With r²SCAN, at 300 K with vibrations, we obtain for hexagonal PrAgSn (space group P6_3mc, No. 186) a volume at 300 K with vibrations by r2SCAN of 26.20 Å³ per atom. Calculations on monoclinic Ag2MnGaO4 (space group C2/m, No. 12) (double counting: following, kelvin: 600) with PBEsol+DMFT at 600 K, paramagnetic yield a gap of the paramagnet by DMFT of 1.4 eV, a paramagnet's largest lasting local moment along one axis by DMFT of 3.9 μB and a largest instantaneous local moment along one axis by DMFT of 3.96 μB. Calculations on trigonal Ta3WC2 (space group P3m1, No. 156) with GGA-PBEsol yield a bulk modulus of 286 GPa. Calculations on orthorhombic HfMnAs2 (space group Pnnm, No. 58) with r²SCAN yield a magnetic moment of 1.07 μB per atom. Calculations on monoclinic B3O4Cl (space group P2_1, No. 4) with r²SCAN+rVV10 yield a magnetic moment of 0.00 μB per atom. Calculations on tetragonal PrPdSi3 (space group I4mm, No. 107) with r²SCAN yield a density of 6.08 g/cm³, an energy above competing phases of 46 meV/atom and a states at Fermi level of 0.28 per eV per atom. Calculations on orthorhombic HoTiTaO6 (001) (space group Pna2_1, No. 33) with r²SCAN yield a surface energy of 1.39 J/m². With r²SCAN+rVV10, we obtain for tetragonal Sr2MnI2F4 (space group I4/mmm, No. 139) a calculated least direct gap of 2.26 eV. Calculations on KZnAs (space group P4/nmm) with GGA-PBE yield a density of 3.96 g/cm³, a cohesive energy of 2.09 eV/atom and a states at Fermi level of 0.03 per eV per atom. With optB88-vdW, we obtain for hexagonal tungsten monoboride (space group P-6m2, No. 187) a volume of 11.5 Å³ per atom. When WB (I41/amd) is measured, the volume is 10.27 Å³/atom (diffraction). Calculations on LaIrPtAl2 (space group I4mm) with GGA-PBE yield a density of 9.84 g/cm³, an energy above competing phases of 18 meV/atom, a cohesive energy of 5.77 eV/atom and a states at Fermi level of 0.59 per eV per atom. Calculations on Rb2LiScCl6 (space group Fm-3m) with r²SCAN yield a calculated least direct gap of 4.23 eV.